Computed values

Calculations on TaVMoRu [P4mm] with DFT-r2SCAN yield a density of states within about 0.2 eV of the Fermi level of 0.374 states/eV per atom and a mean Fermi velocity of 3.977 10⁵ m/s.

Calculations on a Tl-for-Mg substitution in PdF2-type MgF2 with the study of a defect in DD-RSH-CAM (with r²SCAN's lattice and size correction) yield a defect's donor level by DD-RSH-CAM, below the conduction-band bottom of 5.79 eV, a defect's acceptor level by DD-RSH-CAM, above the valence-band top of 8.41 eV and a defect's deepest level by DD-RSH-CAM, from the nearer band edge of 5.79 eV.

With G0W0 with spin-orbit coupling, we obtain for HfS2 [P6_3mc] a calculated band gap of 2.43 eV. Experiment gives HfS2 (1T, CdI2-type, P-3m1) a band gap of 1.99 eV (300 K, optical absorption).

Calculations on Y8Ge3AsTe4 [R-3m] with r²SCAN+rVV10 yield a width of hyperbolic range of 0.00 eV and a mean interband ε2 from 800 to 2500 nm of 4.4.

With r²SCAN+rVV10 shifted to the HSE06 gap, we obtain for CsSmSe4 [P4/nbm] a refractive index at long wavelengths of 2.55, an electronic permittivity of 6.49, a refractive index at 589 nm of 2.82, a birefringence at long wavelengths of 0.457, a birefringence at 589 nm of 0.639 and an onset of direct absorption at 1 per μm of 2.35 eV.

Calculations on C9H21O4P [P6_3] with r²SCAN+rVV10 yield an electron mass (along c) of 2.4 m_e.

Calculations on holes in BiMgO(AsO4) [P-1] with HSE06 + spin-orbit coupling yield a highest power factor over relaxation time (300 K) of 13 ×10¹⁰ W/(m K² s), a highest power factor over relaxation time (600 K) of 23 ×10¹⁰ W/(m K² s) and a highest power factor over relaxation time (900 K) of 26 ×10¹⁰ W/(m K² s).

Calculations on Cr2FeC2 [Cmcm] with DFT-r2SCAN yield a mean Bader basin volume (Cr) of 8.6 Å³, a mean Bader basin volume (Fe) of 9.0 Å³ and a mean Bader basin volume (C) of 9.4 Å³.

Calculations on Na2TlMnO4 [P2/m] with r²SCAN+U yield a mean spins with what they induce (Mn) of 4 μB.

With BLYP, we obtain for BaLuO2Cl [P4mm] a calculated smallest direct gap of 3.369 eV.

With DFT-r2SCAN, we obtain for SrGaSi(11-20) surface [P-6m2] (4.2-Å-thick slab) a mean distance to the nearest neighbour of 2.675 Å, a distance between the film's outermost nuclei of 2.231 Å and a shortest distance between two atoms of 2.357 Å.

With DFT-r2SCAN, we obtain for HfFe6Ge4Si2 [P6/mmm] a volume of 13.3 Å³ per atom.

Calculations on Sc3Ni4Ge2Si2 [Immm] with DFT-r2SCAN yield a resistivity times mean free path along worst axis of 34.4 ×10⁻¹⁶ Ω m².

Calculations on Ca4Y7Bi4NbS8(01-11) surface [P3m1] with DFT-r2SCAN yield a surface energy of 0.50 J/m².

Calculations on Zr2Zn3Al [P6_3/mmc] with DFT-r2SCAN yield an electrons per atom (filled shells, Zr 4d) of 3.4, a band centre from the Fermi level (filled shells, Zr 4d) of -1.60 eV, an electrons per atom (filled shells, Zn 3d) of 9.9, a band centre from the Fermi level (filled shells, Zn 3d) of -7.43 eV, an electrons per atom (filled shells, Al 3p) of 3.1 and a band centre from the Fermi level (filled shells, Al 3p) of -3.07 eV.

With DFT-HSE06, we obtain for a Cr-for-Y substitution in YAG (Y3Al5O12) (remark: further charges may be stable) a transition level above valence band (+1/0) of 1.18 eV, a transition level below conduction band (+1/0) of 5.13 eV, a transition level above valence band (0/-1) of 3.84 eV and a transition level below conduction band (0/-1) of 2.46 eV.

Calculations on I4/mmm Ca4As2O(001) covered by Fm-3m PbS(100) with r²SCAN+rVV10 yield a work of separation of 0.666 J/m², a shortest distance across of 2.78 Å and an interface dipole of 0.664 eV.

With r²SCAN+rVV10, we obtain for P-42m AgIn5Se8(001) covered by Pm-3m RuAl(100) a shortest distance across of 2.39 Å and an interface dipole of -0.43 eV.

Calculations on TlAgUTe3 [Cmcm] with r²SCAN+rVV10 yield a states at Fermi level with spin-orbit coupling of 0.39 per eV per atom.

Calculations on CaAl2Se4 [I422] with r²SCAN+rVV10 yield a distance to the next valence band of 0.10 eV.

Calculations on Na3PmAc2Te6 [C2/m] with r²SCAN+rVV10 (remark: 4f levels left out) yield an energy above hull of 7 meV/atom, a density of 5.66 g/cm³ and a formation energy with spin-orbit coupling of -1.601 eV/atom.

With r²SCAN+rVV10, we obtain for C14H10FNO2 [P2_1] an energy above hull of 296 meV/atom, a cohesive energy of 5.26 eV/atom and a density of 1.56 g/cm³.

Calculations on rocksalt NiO (temp. 600 K) with r²SCAN+U yield a lattice thermal conductivity of 17 W/(m K), an isotopically pure lattice thermal conductivity of 18 W/(m K), a lattice thermal conductivity in 100 nm grains of 10 W/(m K), a lattice thermal diffusivity of 4.0 mm²/s, an isochoric heat capacity of 4.28 MJ/(m³ K) and a heat capacity weighted anharmonic linewidth percent of frequency of 3.3.

With DFT-r2SCAN, we obtain for Y6Ir4AgAu [I4/mmm] (constrained to the Y6Cu4AgAu lattice) an elastic constant C33 of 133.3 GPa, an elastic constant C44 of 39.70 GPa, a Poisson's ratio (Hill average) of 0.340, a longitudinal speed of sound in a polycrystal of 3.770 km/s, a transverse speed of sound in a polycrystal of 1.857 km/s and an elastic Debye temperature of 222.7 K.

With DFT-HSE06, we obtain for Al5As3O3 [Pmm2] a lowest optical phonon at the zone centre (negative if imaginary) of 72.16 cm⁻¹.

With r²SCAN+U, we obtain for a chemically disordered alloy of Fe0.5Ni0.5Ta2O6 [P4_2/mnm] a mixing energy of 0.6 meV/atom, an interaction parameter of 0.022 eV per shared site, a net spin moment of 0.00 μB/atom, a density of 8.28 g/cm³ and a volume above Vegard's law of 0.0 %.

With DFT-r2SCAN, we obtain for Sc2Zr3TaN6 [C2/m] a states at the Fermi level per eV per atom of its element (Sc 3d) of 0.23, a states at the Fermi level per eV per atom of its element (Zr 4d) of 0.46, a states at the Fermi level per eV per atom of its element (Ta 5d) of 0.63 and a states at the Fermi level per eV per atom of its element (N 2p) of 0.096.

Calculations on Mg2Si [P4/nmm] with DFT-r2SCAN yield a field gradient Vzz (Si) of -1.16 ×10²¹ V/m² and a field gradient's asymmetry (Si) of 0.00.

With r²SCAN+SOC, we obtain for Hf2V2CN2 [Imm2] an energy of formation of -1.09 eV per atom.

With r²SCAN with HSE06 band edges, we obtain for a P-for-Si substitution in Be2SnSiAs4 [I-4] (at the chemical potential limit most favorable to the defect) (remark: further charges may be stable) a formation energy with Fermi level in mid gap of 1.11 eV.

Calculations on LiH [Fm-3m] with DFT-r2SCAN yield an elastic constant C33 of 83.3 GPa, an elastic constant C44 of 51.6 GPa and an elastic constant C66 of 51.6 GPa. When LiH (Fm-3m) is measured, the C44 is 45.01 GPa (single crystal, 298 K, natural Li isotopes, adiabatic).

With DFT-r2SCAN, we obtain for double perovskite La2MgZrO6 a mean electron mass of 3.60 electron masses.